- monoclinic ZrO2, La_{Zr}–N_{O} pair: r2SCAN (remark: the host may rearrange around La_Zr–N_O(+5); La_Zr–N_O(+5) may not be converged) E_b (energy released on pairing) for (La_{Zr}-N_{O})⁵⁺ from La_{Zr}⁰ + N_{O}⁵⁺ 1.19 eV
- Sr4OI6 (P63mc), at 300 K: r²SCAN+rVV10 median mean free path Λ of thermal energy carriers 16 nm, κ-weighted median phonon speed 1.5 km s⁻¹, median phonon lifetime (heat-carrying modes) 8.1 ps
- monoclinic AlCu (P21/m, #11): r2SCAN cell volume per atom 13.6 Å3/atom; vs experiment: AlCu (C2/m): volume = 14.03 Å³/atom (diffraction)
- hexagonal Zn4RbSbO7 (P63mc, #186): r2SCAN formation energy relative to the convex hull 0.0 meV atom⁻¹, atomization energy per atom 3.93 eV per atom, crystallographic density D_x 5.89 g/cc, ΔE_f with SOC -1.694 eV per atom
- monoclinic Hg3Cd2S2Se3 (Cm, #8): HSE06 calculated direct band gap 0.636 eV
- triclinic C24H24F6PS16 (P-1, #2): r²SCAN+rVV10 ΔH_f -0.24 eV per atom
- rhombohedral IrV2C (R3m, #160): r2SCAN bulk modulus K 291 GPa
- tetragonal Al3CuLa(112) slab (I4mm, #107), Al-terminated, with LaAl2 beneath: r2SCAN WF 3.95 eV
- CdSnP2(101) (I-42d) covered by ZnSnP2(101) (I-42d), lattice match 3: r²SCAN+rVV10 (remark: not checked against measurements) valence-band offset (ZnSnP2 minus CdSnP2) 0.08 eV, conduction-band offset (ZnSnP2 minus CdSnP2) 0.53 eV
- tetragonal ZnAu9Ag2 (P4/mmm, #123): r2SCAN Fermi-level density of states g(E_F) in the presence of SOC 0.30 per eV per atom
- monoclinic VNpCdO6 (C2/c, #15): r2SCAN shortest V–O bond length 1.71 Å, shortest Np–O bond length 1.85 Å, shortest Cd–O bond length 2.20 Å
- CaSc4Al5 (P4/mmm): r2SCAN unscreened intraband plasma energy 3.28 eV, smallest principal value of unscreened ħω_p 2.00 eV, lowest plasmon excitation energy 13.99 eV, −ε_1/ε_2 at 633 nm 0.06, solar absorptance of an opaque sample 43 %, luminous transmittance T_lum for a 10 nm thin film 19 %
- monoclinic Sc4Y3LaO12 (Pm, #6), hole carriers: HSE06 with spin–orbit coupling Seebeck coefficient S at room temperature and doping concentration 1e+18 cm⁻³ 582 μV/K, Seebeck coefficient S at room temperature and doping concentration 1e+19 cm⁻³ 386 μV/K, Seebeck coefficient S at room temperature and doping concentration 1e+20 cm⁻³ 207 μV/K, Seebeck coefficient S at room temperature and doping concentration 1e+21 cm⁻³ 98 μV/K
- monoclinic C6FI2N3O6 (C2, #5), +2% uniaxial deformation along [001]: HSE06+D3 calculated band gap 3.18 eV
- monoclinic Bi2Ca6AsP (P21/c, #14): r²SCAN shifted to the HSE06 gap with spin–orbit coupling calculated onset–gap separation (E_onset − E_gap) 0.19 eV, photon energy at which the direct absorption coefficient reaches 10 μm⁻¹ 1.85 eV, direct absorption coefficient at 589 nm 23 per μm, ideal solar conversion efficiency of a 0.5 micron thick PV cell without phonon-assisted absorption 28.9 %
- trigonal GaAgSrF6 (P-31c, #163): r2SCAN 2p orbital population per F atom (occupied states) 5.7, fluorine 2p band centre (filled states only, valence band top at zero) -3.65 eV
- orthorhombic ScAsSe3 (Pnma, #62): r²SCAN+rVV10 crystallographic density D_x 4.78 g/cc, formation energy ΔE_cp relative to the most competing phases 25 meV atom⁻¹, atomization energy per atom 4.11 eV per atom
- rhombohedral PtY8Ge3Te4 (R-3m, #166): r²SCAN+rVV10 resistivity × MFP, worst axis 53.3 ×10⁻¹⁶ Ω m²
- orthorhombic Ga4Zn2InMgBa2 (C222, #21), (001) in-plane biaxial strain of -1.5%, no out-of-plane cell relaxation: TASK (remark: doubtful) density of states N(E) averaged over approximately E_F ± 0.2 eV 0.356 states/eV per atom
- orthorhombic LiSb3O4Br2 (Amm2, #38): r2SCAN n-type DOS effective mass 0.63 m_e, CB effective density of states at room temperature 1.3e+19 per cm³, energy separation between the two lowest conduction bands 0.37 eV, effective hole mass 1.0 m_e, m_dh* 1.9 m_e, effective density of states in the valence band at room temperature 6.5e+19 per cm³
- hexagonal ordered Hf0.5Zr0.5As (P-6m2, #187): r2SCAN shortest Hf–As bond length 2.65 Å, shortest Zr–As bond length 2.68 Å
- monoclinic ordered WTe1.5Se0.5 (Pm, #6), temperature: 300 K: r²SCAN+rVV10 median phonon group velocity (heat-carrying modes, minimum-κ direction) 0.90 km s⁻¹, κ-weighted median phonon lifetime for transport along the least conductive direction 110 ps
- triclinic As2OS2 (P1, #1): HSE06 calculated electronic band gap of a single layer 2.72 eV
- MgNiTh2N4 (Pmm2), +1.5% shear strain between [001] and [100]: HSE12s ΔE vs. the undeformed cell 0.179 meV atom⁻¹, shear stress component 0.266 GPa
- hexagonal CuLa3GeSe7 (P63, #173), V_{Se}, direct coordinates 0.1 0.58 0.26, Wyckoff symbol 6c: r²SCAN+rVV10 with HSE06 band edges (remark: further charges may be stable) transition level ε(2+/0) measured from the VBM 0.45 eV, transition level ε(2+/0) measured down from the CBM 1.69 eV
- monoclinic AgW6 (C2/m, #12): r2SCAN calculated band gap 0.00 eV
- monoclinic Ta2Nd2O7Cl2 (C2/m, #12): r2SCAN elastic stiffness C44 58.9 GPa, elastic stiffness C55 44.3 GPa, elastic stiffness C66 70.5 GPa, elastic stiffness C15 -22.9 GPa, elastic stiffness C25 -1.2 GPa, elastic stiffness C35 -19.9 GPa
- Ca6MgPd2 (Immm): r2SCAN resistivity × MFP, worst axis 29.9 ×10⁻¹⁶ Ω m²
- orthorhombic Ga6Ni6Sc (Immm, #71): r2SCAN 3d orbital population per Sc atom (occupied states) 1.9, occupied Sc 3d band center relative to the Fermi level -2.45 eV, 3d orbital population per Ni atom (occupied states) 8.8, occupied Ni 3d band center relative to the Fermi level -2.18 eV, 4s orbital population per Ga atom (occupied states) 1.2, occupied Ga 4s band center relative to the Fermi level -6.89 eV
- GdHfF7 (P21): r²SCAN shifted to the HSE06 gap long-wavelength limit of the optical refractive index n_∞ 1.46, high-frequency dielectric constant ε_∞ 2.12, refractive index at 589 nm 1.46, birefringence Δn at long wavelengths 0.011, birefringence (λ = 589 nm) 0.012, Abbe value 110
- rhombohedral UTm3K3S8 (R-3m, #166): r²SCAN+rVV10 shortest Tm–S bond length 2.70 Å, shortest U–S bond length 2.72 Å, shortest K–S bond length 3.17 Å
- SrHg(111) (Pm-3m) deposited on ScAl3N4(010) (Cm) [wurtzite (11-20)]: r²SCAN+rVV10 minimum interfacial distance 2.47 Å, dipole-induced potential shift at the interface -0.0481 eV